compound	space group	case	method	remark	result	measured
Ag$_2$CdGeTeSe$_3$	Cm, No. 8	-	r²SCAN+SOC	The undoped crystal's own electrons and holes change the coefficient by 10 μV/K or more up to 10¹⁸ per cm³ at 300 K, up to 10¹⁹ at 600 K and up to 10²⁰ at 900 K, and the second set's often at heavier doping and lower temperature too. Those values, of which some even have their sign reversed, hang on the gap, and on giving electrons and holes the same relaxation time. r2SCAN usually makes a gap too narrow. HSE06 gives these bands a gap of 0.65 eV	undoped conductivity over relaxation time (300 K) 0.042 ×10¹⁸ per Ω m s; undoped conductivity over relaxation time (600 K) 0.57 ×10¹⁸ per Ω m s; undoped conductivity over relaxation time (900 K) 1.6 ×10¹⁸ per Ω m s	-
SrMg$_3$Al	P2$_1$/m, No. 11	-	r2SCAN meta-GGA	-	volume 27.3 Å³ per atom	-
ordered Zr$_{0.25}$Ti$_{0.75}$V$_2$	Cm, No. 8	-	r2SCAN meta-GGA	-	electrons per atom (filled shells, Zr 4d) 3.3; band centre from the Fermi level (filled shells, Zr 4d) -1.33 eV; electrons per atom (filled shells, Ti 3d) 2.8; band centre from the Fermi level (filled shells, Ti 3d) -0.97 eV; electrons per atom (filled shells, V 3d) 4.0; band centre from the Fermi level (filled shells, V 3d) -1.23 eV	-
Cs$_2$PbBr$_4$	C2/m, No. 12	(010) plane strained biaxially by +2%, remaining dimensions unchanged	DD-RSH-CAM	-	calculated smallest direct gap 5.252 eV	-
PmBr$_2$F	R3m, No. 160	-	r²SCAN+rVV10 shifted to the HSE06 gap	-	refractive index at long wavelengths 1.90; electronic permittivity 3.61; refractive index at 589 nm 1.94; birefringence at long wavelengths 0.010; birefringence at 589 nm 0.011; Abbe number 32	-
V$_2$CuAu	P4mm, No. 99	-	r2SCAN meta-GGA	-	mean Bader basin volume (V) 12.0 Å³; mean Bader basin volume (Cu) 13.3 Å³; mean Bader basin volume (Au) 20.1 Å³	-
Ba4SrTe5	I4/mmm	-	rev-vdW-DF2	-	lowest optical phonon at the zone centre (negative if imaginary) 26.49 cm⁻¹	-
(101)-oriented tetragonal calcium titanium trioxide perovskite surface	-	top layer a half-occupied layer of CaO, then O	r2SCAN meta-GGA	-	surface energy 1.38 J/m²	-
SrNi$_4$O$_8$	R$\bar{3}$m, No. 166	start: r²SCAN	G0W0 from r²SCAN	-	splitting of the conduction edge between the spins by G0W0 from r2SCAN 0.00 eV; splitting of the valence edge between the spins by G0W0 from r2SCAN 0.00 eV	-
Pb4Zr3TiO12	Pm	gap: HSE06, wavelength: 589, thickness: 500	r²SCAN with independent particles and HSE06's gap, at 589 nm	-	refractive index at 589 nm, if that lies below the direct gap 2.40; birefringence at 589 nm, if that lies below the direct gap 0.055	-
orthorhombic perovskite caesium lead chloride	-	-	HSE06 hybrid DFT	-	calculated band gap 3.13 eV	-
CaMgCo$_2$F$_8$	Cmmm, No. 65	-	r²SCAN+U	-	elastic constant (C44) 26.1 GPa; elastic constant (C55) 42.7 GPa; elastic constant (C66) 7.8 GPa	-
PNO$_2$Br$_6$	C2/m, No. 12	-	r²SCAN+D3(BJ)	-	calculated band gap 0.45 eV	-
La$_3$PdPt$_3$	Imm2, No. 44	-	r2SCAN meta-GGA	-	interband ε2 (3 eV) 16; interband ε2 (5 eV) 8.0	-
MnFe2	C2/m	-	DFT (PBEsol)	-	plasma energy (carriers by spin, each) 1.7 eV; states at Fermi level (carriers by spin, each) 0.44 per eV per atom; electron phonon coupling lambda (carriers by spin, each) 0.43; transport electron phonon coupling (carriers by spin, each) 0.44	-
Fe2MnGe	F-43m	-	r²SCAN+SOC	-	spin magnetisation 1.96 T	Fe2MnGe (hexagonal DO19, P63/mmc): saturation moment per atom = 1.212 μB (5 K, vibrating sample magnetometry)
Bi2CuIrO8	Cmmm	-	r²SCAN+U	-	sizes of spin moments (with spin-orbit coupling, Cu) 0.66 μB; sizes of spin moments (with spin-orbit coupling, Ir) 0.51 μB; net spin moment (with spin-orbit coupling) 1.99 μB per formula unit	-
tin monocarbide	P3m1, No. 156	-	HSE06 hybrid DFT	-	calculated band gap 1.69 eV	-
Mg3MoN3	Cmcm	-	GAM	doubtful: it relaxed to a cell whose proportions differ from the given one's by over 8%	density of states within about 0.4 eV of the Fermi level 0.282 states/eV per atom	-
Heusler TiRu$_2$Al	-	-	r2SCAN meta-GGA	-	lowest optical phonon at the zone centre (negative if imaginary) 192.0 cm⁻¹	-
CdAgGaSe2S	P1	-	evGW@r²SCAN	-	calculated band gap 1.22 eV	-
(201)-oriented Sc$_4$P$_3$S surface	Cmmm, No. 65	top layer Sc$_4$P$_3$S, then Sc$_4$P$_3$S	r2SCAN meta-GGA	-	tensile surface stress averaged over directions 1.8 N/m	-
TiCoNiRh	Pmmm, No. 47	-	r2SCAN meta-GGA	-	colour CIELAB (L*) 85; colour CIELAB (a*) -1; colour CIELAB (b*) -1; colour CIELAB (C*) 1	-
β-NaFeO2-type magnesium silicon nitride	-	P dopant on a Si site, in the growth regime where the defect forms most readily	r²SCAN with HSE06 band edges	-	formation energy with Fermi level at valence band top (charge +1) -2.63 eV; formation energy with Fermi level at valence band top (charge -1) 7.34 eV	-
CrPd$_8$	I4/mmm, No. 139	AFM, alternating (110) planes	rVV10	doubtful: it includes the strain energy of another functional's geometry	energy relative to the ferromagnetic start -6.24 meV per Cr atom	-
CsLuS2	R-3m	electrons	r²SCAN+SOC	-	highest power factor over relaxation time (300 K) 11 ×10¹⁰ W/(m K² s); highest power factor over relaxation time (600 K) 30 ×10¹⁰ W/(m K² s); highest power factor over relaxation time (900 K) 55 ×10¹⁰ W/(m K² s)	-
Ba$_3$In$_2$NpO$_9$	P$\bar{3}$m1, No. 164	-	r²SCAN+U	-	electrons per atom (filled shells, Ba 5p) 5.9; band centre from the valence band top (filled shells, Ba 5p) -11.04 eV; electrons per atom (filled shells, In 5s) 0.6; band centre from the valence band top (filled shells, In 5s) -5.07 eV; electrons per atom (filled shells, In 5p) 0.8; band centre from the valence band top (filled shells, In 5p) -3.19 eV	-
K3US4	P2/c, no. 13	-	r²SCAN+rVV10	-	volume 28.1 Å³ per atom	-
K2Ac2NpS6	C2/m	-	r²SCAN+rVV10	-	effective density of valence states at 300 K 3.1e+20 per cm³; distance to the next valence band of its spin 0.01 eV; distance to the valence top of the other spin 0.62 eV	-
Cu$_2$Al$_3$	P$\bar{3}$m1, No. 164	-	r2SCAN meta-GGA	-	mean on site force constant (Cu) 112 N/m; mean on site force constant (Al) 118 N/m	-
C$_2$H$_2$F$_3$NO	P2$_1$2$_1$2$_1$, No. 19	-	r²SCAN+rVV10	-	energy above hull 146 meV/atom; cohesive energy 4.51 eV/atom; density 2.06 g/cm³	-
Ba4AuTe3	Pmmm	-	r²SCAN+rVV10	-	density 5.61 g/cm³	-